Calculated properties

| compound | symmetry | method | remark | result | experiment |
|---|---|---|---|---|---|
| TaVO5 | Pnma, no. 62 | DFT-r2SCAN | - | gap slope with pressure 8.1 meV/GPa; calculated gap slope with log volume -1.01 eV; calculated least direct gap slope with log volume -0.47 eV; hydrostatic bulk modulus 124 GPa | - |
| RhTeCl | C2/m | r²SCAN+rVV10 | - | gap slope with pressure -74.3 meV/GPa; calculated gap slope with log volume 1.98 eV; calculated least direct gap slope with log volume 0.46 eV; hydrostatic bulk modulus 26.7 GPa | - |
| CuZnF4 | C2/c, no. 15 | DFT-r2SCAN | - | gap slope with pressure -28.5 meV/GPa; calculated gap slope with log volume 1.67 eV; calculated least direct gap slope with log volume 1.59 eV; log moment slope with log volume 0.04; hydrostatic bulk modulus 58.6 GPa | - |
| K3Nd(C2O4)3·3H2O | P-1 | r²SCAN+rVV10 | 4f levels left out | gap slope with pressure -28.8 meV/GPa; calculated gap slope with log volume 0.84 eV; calculated least direct gap slope with log volume 1.30 eV; hydrostatic bulk modulus 29.1 GPa | - |
| Ag2BiF6 | C2/m | DFT-r2SCAN | - | gap slope with pressure 19.7 meV/GPa; calculated gap slope with log volume -1.15 eV; calculated least direct gap slope with log volume -1.15 eV; log moment slope with log volume 0.05; hydrostatic bulk modulus 58.3 GPa | - |
| NO3Br | P212121, no. 19 | r²SCAN+rVV10 | - | gap slope with pressure 17.9 meV/GPa; calculated gap slope with log volume -0.24 eV; calculated least direct gap slope with log volume -0.44 eV; hydrostatic bulk modulus 13.5 GPa | - |
| InTiTaO6 | P-31c, no. 163 | DFT-r2SCAN | - | gap slope with pressure 15.0 meV/GPa; calculated gap slope with log volume -2.67 eV; calculated least direct gap slope with log volume -3.25 eV; hydrostatic bulk modulus 178 GPa | - |
| Ga7Te10 | R32, no. 155 | r²SCAN+rVV10 | - | gap slope with pressure -19.0 meV/GPa; calculated gap slope with log volume 0.48 eV; calculated least direct gap slope with log volume 0.43 eV; hydrostatic bulk modulus 25.1 GPa | - |
| Mg2MnSbO6 | P21/m | r²SCAN+U | - | gap slope with pressure -10.8 meV/GPa; calculated gap slope with log volume 1.78 eV; log moment slope with log volume 0.23; hydrostatic bulk modulus 164 GPa | - |
| ScVSbO6 | C2/c, no. 15 | r²SCAN+U | - | gap slope with pressure -6.5 meV/GPa; calculated gap slope with log volume 1.11 eV; calculated least direct gap slope with log volume 0.89 eV; log moment slope with log volume 0.38; hydrostatic bulk modulus 171 GPa | - |
| pyrochlore Bi2Pt2O7 | - | DFT-r2SCAN | - | gap slope with pressure 4.7 meV/GPa; calculated gap slope with log volume -0.94 eV; calculated least direct gap slope with log volume -1.08 eV; hydrostatic bulk modulus 199 GPa | - |
| RbLi2ScBr6 | R-3, no. 148 | r²SCAN+rVV10 | - | gap slope with pressure -11.7 meV/GPa; calculated gap slope with log volume 0.17 eV; calculated least direct gap slope with log volume -0.06 eV; hydrostatic bulk modulus 14.8 GPa | - |
| YPO4 | P21/c | DFT-r2SCAN | - | gap slope with pressure 28.8 meV/GPa; calculated gap slope with log volume -3.91 eV; calculated least direct gap slope with log volume -4.29 eV; hydrostatic bulk modulus 136 GPa | YPO4 (zircon, I41/amd): bulk modulus 149 GPa (300 K, synchrotron powder XRD) |
| FeTiSbO6 | P42nm | r²SCAN+U | - | gap slope with pressure 12.0 meV/GPa; calculated gap slope with log volume -2.54 eV; calculated least direct gap slope with log volume -2.54 eV; log moment slope with log volume 0.04; hydrostatic bulk modulus 212 GPa | - |
| pyrochlore Y2Ti2O7 | - | DFT-r2SCAN | - | gap slope with pressure 13.1 meV/GPa; calculated gap slope with log volume -2.67 eV; calculated least direct gap slope with log volume -2.07 eV; hydrostatic bulk modulus 204 GPa | bulk modulus 170.7 GPa (single crystal, resonant ultrasound spectroscopy) |
| CrTaO4 | P21/c, no. 14 | r²SCAN+U | - | gap slope with pressure -16.5 meV/GPa; calculated gap slope with log volume 3.81 eV; calculated least direct gap slope with log volume 3.78 eV; log moment slope with log volume 0.24; hydrostatic bulk modulus 230 GPa | CrTaO4 (alloy, P42/mnm): bulk modulus 181 GPa |
| CH3EuO7S | P41, no. 76 | r²SCAN+rVV10 | - | gap slope with pressure 27.6 meV/GPa; calculated gap slope with log volume -1.69 eV; calculated least direct gap slope with log volume -1.73 eV; log moment slope with log volume 0.18; hydrostatic bulk modulus 61.5 GPa | - |
| CaAg(CO3)2 | C2/c, no. 15 | DFT-r2SCAN | - | gap slope with pressure 4.9 meV/GPa; calculated gap slope with log volume -0.34 eV; calculated least direct gap slope with log volume -0.34 eV; log moment slope with log volume 0.66; hydrostatic bulk modulus 69.0 GPa | - |
| MgMnF4 | P21/c, no. 14 | r²SCAN+U | - | gap slope with pressure -3.2 meV/GPa; calculated gap slope with log volume 0.31 eV; calculated least direct gap slope with log volume 0.27 eV; log moment slope with log volume 0.04; hydrostatic bulk modulus 94.9 GPa | - |
| Tutton salt K2Co(SeO4)2·6H2O | - | r²SCAN+U | - | gap slope with pressure -56.4 meV/GPa; calculated gap slope with log volume 1.49 eV; calculated least direct gap slope with log volume 1.63 eV; log moment slope with log volume -0.01; hydrostatic bulk modulus 26.5 GPa | - |
| MnF4 | P21/c, no. 14 | r²SCAN+U+rVV10 | - | gap slope with pressure -8.1 meV/GPa; calculated gap slope with log volume 0.20 eV; calculated least direct gap slope with log volume 0.17 eV; log moment slope with log volume 0.04; hydrostatic bulk modulus 25.2 GPa | - |
| FeSi2O6 | C2/c, no. 15 | r²SCAN+U+rVV10 | - | gap slope with pressure 26.6 meV/GPa; calculated gap slope with log volume -1.05 eV; calculated least direct gap slope with log volume -0.37 eV; log moment slope with log volume 0.15; hydrostatic bulk modulus 39.5 GPa | - |
| AgCoPdO4 | Imma, no. 74 | r²SCAN+U | - | gap slope with pressure -3.7 meV/GPa; calculated gap slope with log volume 0.64 eV; calculated least direct gap slope with log volume 0.18 eV; hydrostatic bulk modulus 174 GPa | - |
| haydeeite (Cu3Mg(OH)6Cl2) | - | r²SCAN+rVV10 | - | gap slope with pressure 6.0 meV/GPa; calculated gap slope with log volume -0.30 eV; calculated least direct gap slope with log volume 0.16 eV; log moment slope with log volume 0.01; hydrostatic bulk modulus 49.2 GPa | - |